{"formula": "Bi6ZnO7(PO4)2", "sg": "#5", "case": "antisite Bi on the Zn sublattice (Bi_Zn)", "xc": "DFT-HSE06", "(3+/+) transition level above the valence band [eV]": 0.98, "(3+/+) transition level below the conduction band [eV]": 3.08}
{"formula": "Ba2Ge", "sg": "#62", "case": "p-type carriers", "xc": "HSE06 + spin-orbit coupling", "thermopower at 900 K for a doping level of 1e+19 cm⁻³ [μV K⁻¹]": 146, "thermopower at 900 K for a doping level of 1e+20 cm⁻³ [μV K⁻¹]": 234, "thermopower at 900 K for a doping level of 1e+21 cm⁻³ [μV K⁻¹]": 124}
{"formula": "P6/mmm SrPd5(10-10) with a P4/mmm titanium aluminide (110) overlayer", "xc": "r2SCAN+rVV10", "interface separation energy [J m⁻²]": 4.27, "shortest nearest-neighbour distance across the interface [angstrom]": 2.30, "contact potential difference Φ(TiAl) − Φ(SrPd5) [eV]": -1.12}
{"formula": "MgSn3Br2Cl6", "sg": "#12", "xc": "r2SCAN+rVV10", "average volume of magnesium atoms by Bader partitioning [Å^3]": 5.7, "average volume of tin atoms by Bader partitioning [Å^3]": 22.9, "average volume of bromine atoms by Bader partitioning [Å^3]": 38.2, "average volume of chlorine atoms by Bader partitioning [Å^3]": 32.4}
{"formula": "Hf12Al3Sn", "sg": "P4/mmm", "xc": "DFT-r2SCAN", "tin 5p occupation number per atom": 3.0, "normalized first moment of the occupied Sn 5p projected density of states about E_F [eV]": -3.28}
{"formula": "MoMnAl2", "sg": "#99", "xc": "DFT-r2SCAN", "plasma frequency ω_p [eV]": 2.47, "root-mean-square Fermi velocity [×10⁵ m/s]": 3.22, "interconnect figure of merit ρλ [×10⁻¹⁶ Ω m²]": 27.8, "ω_p,min [eV]": 1.78, "largest intraband plasma frequency [eV]": 2.76, "resistivity scaling figure of merit ρλ for the best axis [×10⁻¹⁶ Ω m²]": 23.2}
{"formula": "RbYS2", "sg": "#166", "xc": "r2SCAN+rVV10 and r2SCAN", "Fröhlich coupling constant α for electrons": 1.94, "stabilisation energy of the electron polaron [meV]": 73, "m*_pol (electron) [m_e]": 0.83, "Fröhlich polaron coupling constant for holes": 2.33, "hole polaron stabilization energy [meV]": 87, "polaron mass for holes [m_e]": 1.4}
{"formula": "(01-12)-oriented PbPtF6 surface", "sg": "#166", "case": "outermost layer F, subsurface 2 F", "xc": "DFT-r2SCAN", "shift of the outer F atoms toward the vacuum, relative to the slab midplane [angstrom]": -0.14}
{"formula": "Cs4NpBr7", "sg": "#12", "xc": "r2SCAN+rVV10", "b-axis hole effective mass [m_e]": 1.4}
{"formula": "In6Ga2PtO8", "sg": "#225", "xc": "HISS", "theoretical largest energy gap near the Fermi level [eV]": 2.075, "theoretical gap between the highest occupied and lowest unoccupied levels [eV]": 2.075}
{"formula": "Nb0.5Mn0.5B2", "sg": "P6/mmm", "case": "random alloy", "xc": "DFT-r2SCAN", "mean Nb–B NN distance [angstrom]": 2.43, "mean Mn–B NN distance [angstrom]": 2.39}
{"formula": "BaIr2GaGe", "sg": "#107", "xc": "DFT-r2SCAN", "d_NN(Ir–Ge) [angstrom]": 2.44, "d_NN(Ir–Ga) [angstrom]": 2.47, "d_NN(Ba–Ge) [angstrom]": 3.44}
{"formula": "ZrCu6Si2", "sg": "#123", "xc": "DFT-r2SCAN", "minimum anti-site pair energy [eV]": 0.31}
{"formula": "Pd3PtIn4", "sg": "#146", "xc": "DFT-r2SCAN", "CIELAB lightness L*": 82, "a*": -2, "CIE b*": 6, "C*_ab": 6}
{"formula": "Cu2InAlSe4", "sg": "#121", "case": "at T = 300 K", "xc": "DFT-r2SCAN", "cubic anharmonic force as a percentage of the harmonic force at classical thermal displacements": 21, "percentage contribution of four-phonon processes to the scattering of heat-carrying phonons": 17, "coherences' conductivity κ_C as a percentage of total lattice thermal conductivity": 2}
{"formula": "half-Heusler VFeSb", "xc": "r2SCAN + spin-orbit coupling", "orbital magnetic moment of vanadium with spins along the a axis [Bohr magnetons]": -0.023, "orbital magnetic moment of iron with spins along the a axis [Bohr magnetons]": 0.051}
{"formula": "alpha-divanadium pentoxide", "xc": "r2SCAN+rVV10", "atomic volume [A^3/atom]": 12, "expt.": "volume = 12.65 Å³/atom (diffraction)"}
{"formula": "Sc4Se3SCl4", "sg": "#42", "xc": "r2SCAN+D3(BJ)", "remark": "without LO-TO splitting", "maximum zone-center phonon frequency (no LO-TO splitting) [1/cm]": 330}
{"formula": "Mg2Be4CO4", "sg": "#139", "xc": "DFT-r2SCAN", "shear modulus μ [GPa]": 115, "Young's modulus of elasticity [GPa]": 270}
{"formula": "(11-20)-oriented wurtzite aluminum monophosphide surface", "case": "outermost layer AlP, subsurface AlP", "xc": "DFT-r2SCAN", "energy separation of unfilled surface states below the conduction-band bottom [eV]": 0.14, "mean in-plane tensile surface stress [N/m]": 0.5}
{"formula": "PtIn", "sg": "P63/mmc", "xc": "DFT-r2SCAN", "interband part of Im ε(ω) at a photon energy of 0.5 eV": 12, "interband part of Im ε(ω) at a photon energy of 0.75 eV": 7.9, "interband part of Im ε(ω) at a photon energy of 1 eV": 8.4, "interband part of Im ε(ω) at a photon energy of 1.25 eV": 11, "interband part of Im ε(ω) at a photon energy of 1.5 eV": 18, "interband part of Im ε(ω) at a photon energy of 2 eV": 14}
{"formula": "calcium ferrite-type CaAl2O4", "sg": "Pnma", "case": "holes", "xc": "HSE06 + spin-orbit coupling", "thermopower at 600 K for a doping level of 1e+18 cm⁻³ [μV K⁻¹]": 723, "thermopower at 600 K for a doping level of 1e+19 cm⁻³ [μV K⁻¹]": 525, "thermopower at 600 K for a doping level of 1e+20 cm⁻³ [μV K⁻¹]": 329, "thermopower at 600 K for a doping level of 1e+21 cm⁻³ [μV K⁻¹]": 152}
{"formula": "C6H8O4Zn", "sg": "#2", "case": "negative charge carriers (e⁻)", "xc": "r2SCAN + spin-orbit coupling", "remark": "The electrons are so heavy that they may hop rather than move in bands, which the calculation assumes", "maximum power factor divided by relaxation time at 300 K [×10¹⁰ W/(m K² s)]": 8.5}
{"formula": "CaCo2O3", "sg": "#65", "xc": "DFT-PBEsol", "magnetic moment per atom [μB/atom]": 0.5}